{"compound": "Bi2Ti4O11", "space_group": "C2/c", "method": "r2SCAN meta-GGA", "electronic dielectric constant": 6.02, "lattice contribution to the static dielectric constant": 50.1, "optical index n": 2.45, "birefringence δ": 0.133, "reflectance R (hν < Eg)": 0.177, "electronic polarisability [Å³ per formula unit]": 31.2}
{"compound": "tetragonal Cu2CaGeS4", "space_group": "I-42m", "method": "r2SCAN meta-GGA", "electronic dielectric constant": 6.71, "lattice contribution to the static dielectric constant": 3.17, "optical index n": 2.59, "birefringence δ": 0.051, "reflectance R (hν < Eg)": 0.196, "electronic polarisability [Å³ per formula unit]": 25.6}
{"compound": "triclinic Ga2MnTe3S", "space_group": "P1", "method": "HSE06 hybrid DFT", "electronic dielectric constant": 7.40, "optical index n": 2.72, "birefringence δ": 0.091, "reflectance R (hν < Eg)": 0.214, "electronic polarisability [Å³ per formula unit]": 32.6}
{"compound": "triclinic iron chromium titanium oxide FeCr2TiO6", "space_group": "P1", "method": "HSE06 hybrid DFT", "electronic dielectric constant": 5.39, "optical index n": 2.32, "birefringence δ": 0.061, "reflectance R (hν < Eg)": 0.158, "electronic polarisability [Å³ per formula unit]": 14.4}
{"compound": "CrN", "space_group": "P63/mmc", "method": "r2SCAN and PBEsol+U", "electronic dielectric constant": 16.3, "lattice contribution to the static dielectric constant": 14.2, "optical index n": 4.03, "birefringence δ": 0.967, "reflectance R (hν < Eg)": 0.363, "electronic polarisability [Å³ per formula unit]": 3.53, "observed": "CrN (Fm-3m): electronic permittivity = 15 (film, 300 K, far-infrared ellipsometry), refractive index = 1.292 (film, at 193 nm)"}
{"compound": "LaSnF7", "space_group": "P21/c", "method": "r2SCAN meta-GGA", "electronic dielectric constant": 2.18, "lattice contribution to the static dielectric constant": 4.49, "optical index n": 1.48, "birefringence δ": 0.007, "reflectance R (hν < Eg)": 0.037, "electronic polarisability [Å³ per formula unit]": 9.98}
{"compound": "BaZnSnS4", "space_group": "Fdd2", "method": "HSE06 hybrid DFT", "electronic dielectric constant": 4.73, "optical index n": 2.18, "birefringence δ": 0.195, "reflectance R (hν < Eg)": 0.137, "electronic polarisability [Å³ per formula unit]": 24.6}
{"compound": "diopside-type MgCaGe2O6", "method": "HSE06 hybrid DFT", "electronic dielectric constant": 3.08, "optical index n": 1.76, "birefringence δ": 0.036, "reflectance R (hν < Eg)": 0.075, "electronic polarisability [Å³ per formula unit]": 11.6}
{"compound": "rhombohedral Zr3Ag2OF12", "space_group": "R-3m", "method": "HSE06 hybrid DFT", "electronic dielectric constant": 2.75, "optical index n": 1.66, "birefringence δ": 0.002, "reflectance R (hν < Eg)": 0.061, "electronic polarisability [Å³ per formula unit]": 20.0}
{"compound": "tetragonal cesium magnesium chloride Cs3Mg2Cl7", "space_group": "I4/mmm", "method": "HSE06 hybrid DFT", "electronic dielectric constant": 2.71, "optical index n": 1.65, "birefringence δ": 0.011, "reflectance R (hν < Eg)": 0.060, "electronic polarisability [Å³ per formula unit]": 29.6}
{"compound": "HgCo(SCN)4", "space_group": "I-4", "method": "HSE06 hybrid DFT", "electronic dielectric constant": 3.56, "optical index n": 1.89, "birefringence δ": 0.218, "reflectance R (hν < Eg)": 0.094, "electronic polarisability [Å³ per formula unit]": 31.1}
{"compound": "double perovskite ReFeMn2O6", "method": "PBEsol+U", "electronic dielectric constant": 11.3, "optical index n": 3.36, "birefringence δ": 0.689, "reflectance R (hν < Eg)": 0.293, "electronic polarisability [Å³ per formula unit]": 19.9, "largest ωLO among the polar modes [cm⁻¹]": 666}
{"compound": "orthorhombic lead aluminate", "space_group": "Ama2", "method": "HSE06 hybrid DFT", "electronic dielectric constant": 3.34, "optical index n": 1.83, "birefringence δ": 0.032, "reflectance R (hν < Eg)": 0.086, "electronic polarisability [Å³ per formula unit]": 10.4, "observed": "PbAl2O4 (phase not stated): refractive index = 1.91 (at 589 nm, middle principal value)"}
{"compound": "orthorhombic potassium ferrite", "space_group": "Pna21", "method": "HSE06, on the structure from r2SCAN+U", "electronic dielectric constant": 3.46}
{"compound": "CaSn2N2", "space_group": "R-3m", "method": "r2SCAN and r2SCAN+rVV10", "electronic dielectric constant": 8.52, "lattice contribution to the static dielectric constant": 7.99, "optical index n": 2.92, "birefringence δ": 0.527, "reflectance R (hν < Eg)": 0.240, "electronic polarisability [Å³ per formula unit]": 15.6}
{"compound": "olivine-type sodium lutetium germanate", "method": "HSE06 hybrid DFT", "electronic dielectric constant": 2.98, "optical index n": 1.73, "birefringence δ": 0.034, "reflectance R (hν < Eg)": 0.071, "electronic polarisability [Å³ per formula unit]": 8.86}
{"compound": "orthorhombic barium tantalum oxide Ba5Ta2O10", "space_group": "Cmc21", "method": "HSE06 hybrid DFT", "electronic dielectric constant": 3.74, "optical index n": 1.93, "birefringence δ": 0.051, "reflectance R (hν < Eg)": 0.101, "electronic polarisability [Å³ per formula unit]": 33.3}
{"compound": "orthorhombic strontium magnesium zinc fluoride SrMg2ZnF8", "space_group": "Cmmm", "method": "r2SCAN meta-GGA", "electronic dielectric constant": 2.08, "lattice contribution to the static dielectric constant": 7.44, "optical index n": 1.44, "birefringence δ": 0.024, "reflectance R (hν < Eg)": 0.033, "electronic polarisability [Å³ per formula unit]": 9.85}
{"compound": "rhombohedral BaAl2O7B2", "space_group": "R32", "method": "r2SCAN meta-GGA", "electronic dielectric constant": 2.40, "lattice contribution to the static dielectric constant": 3.37, "optical index n": 1.55, "birefringence δ": 0.077, "reflectance R (hν < Eg)": 0.047, "electronic polarisability [Å³ per formula unit]": 13.6, "observed": "electronic permittivity = 2.3 (along c, square of the refractive index at the longest measured wavelength)"}
{"compound": "monoclinic sodium zirconium titanium fluoride NaZr2TiF11", "space_group": "C2/m", "method": "r2SCAN+U and HSE06", "remark": "has imaginary modes", "electronic dielectric constant": 2.33, "optical index n": 1.53, "birefringence δ": 0.066, "reflectance R (hν < Eg)": 0.043, "electronic polarisability [Å³ per formula unit]": 16.2, "largest ωLO among the polar modes [cm⁻¹]": 666}
{"compound": "hexagonal zinc molybdenum oxide Zn2Mo3O8", "space_group": "P63mc", "method": "r2SCAN+U", "electronic dielectric constant": 6.17, "lattice contribution to the static dielectric constant": 7.22, "optical index n": 2.48, "birefringence δ": 0.552, "reflectance R (hν < Eg)": 0.181, "electronic polarisability [Å³ per formula unit]": 21.6}
{"compound": "monoclinic C4H7CuNO5", "space_group": "P21/c", "method": "r2SCAN+rVV10 and HSE06", "electronic dielectric constant": 2.55, "lattice contribution to the static dielectric constant": 1.38, "optical index n": 1.60, "birefringence δ": 0.052, "reflectance R (hν < Eg)": 0.053, "electronic polarisability [Å³ per formula unit]": 13.2}
{"compound": "trigonal magnesium zinc sulfide MgZnS2", "space_group": "P3m1", "method": "HSE06 hybrid DFT", "electronic dielectric constant": 4.40, "optical index n": 2.10, "birefringence δ": 0.008, "reflectance R (hν < Eg)": 0.126, "electronic polarisability [Å³ per formula unit]": 10.7}
{"compound": "monoclinic SnCa3Si2O9", "space_group": "P21/c", "method": "HSE06 hybrid DFT", "electronic dielectric constant": 2.95, "optical index n": 1.72, "birefringence δ": 0.012, "reflectance R (hν < Eg)": 0.070, "electronic polarisability [Å³ per formula unit]": 18.1}
{"compound": "monoclinic strontium calcium copper oxide SrCa3Cu2O6", "space_group": "Cm", "method": "HSE06 hybrid DFT", "electronic dielectric constant": 4.18, "optical index n": 2.04, "birefringence δ": 0.310, "reflectance R (hν < Eg)": 0.118, "electronic polarisability [Å³ per formula unit]": 19.1}
{"compound": "monoclinic calcium titanium iridium oxide Ca2TiIrO6", "space_group": "P21/c", "method": "HSE06 hybrid DFT", "electronic dielectric constant": 6.95, "optical index n": 2.64, "birefringence δ": 0.224, "reflectance R (hν < Eg)": 0.203, "electronic polarisability [Å³ per formula unit]": 17.9}
{"compound": "rhombohedral Al2MgSe2S2", "space_group": "R-3m", "method": "HSE06 hybrid DFT", "electronic dielectric constant": 4.84, "optical index n": 2.20, "birefringence δ": 0.103, "reflectance R (hν < Eg)": 0.141, "electronic polarisability [Å³ per formula unit]": 21.0}
{"compound": "orthorhombic Ba3ScCO3F7", "space_group": "Cmcm", "method": "r2SCAN meta-GGA", "remark": "has imaginary modes", "electronic dielectric constant": 2.52, "optical index n": 1.59, "birefringence δ": 0.083, "reflectance R (hν < Eg)": 0.052, "electronic polarisability [Å³ per formula unit]": 18.5, "largest ωLO among the polar modes [cm⁻¹]": 1605}
{"compound": "Sr6CaZr(BO3)6", "space_group": "R-3", "method": "HSE06 hybrid DFT", "electronic dielectric constant": 2.95, "optical index n": 1.72, "birefringence δ": 0.025, "reflectance R (hν < Eg)": 0.070, "electronic polarisability [Å³ per formula unit]": 38.4}
{"compound": "Ta2Ru3Sn2", "space_group": "R3m", "method": "r2SCAN meta-GGA", "electronic dielectric constant": 24.7, "lattice contribution to the static dielectric constant": 24.5, "optical index n": 4.97, "birefringence δ": 0.159, "reflectance R (hν < Eg)": 0.442, "electronic polarisability [Å³ per formula unit]": 25.9}
{"compound": "LiInP2O7", "space_group": "P21", "method": "HSE06 hybrid DFT", "electronic dielectric constant": 2.50, "frequency of the lowest-lying optic mode at the zone centre [cm⁻¹]": 86, "highest phonon frequency at Γ with the non-analytical term correction [cm⁻¹]": 1268}
{"compound": "cubic barium silver antimonide Ba2AgSb", "space_group": "Fm-3m", "method": "HSE06 hybrid DFT", "electronic dielectric constant": 21.2, "optical index n": 4.60, "birefringence δ": 0.000, "reflectance R (hν < Eg)": 0.413, "electronic polarisability [Å³ per formula unit]": 29.3}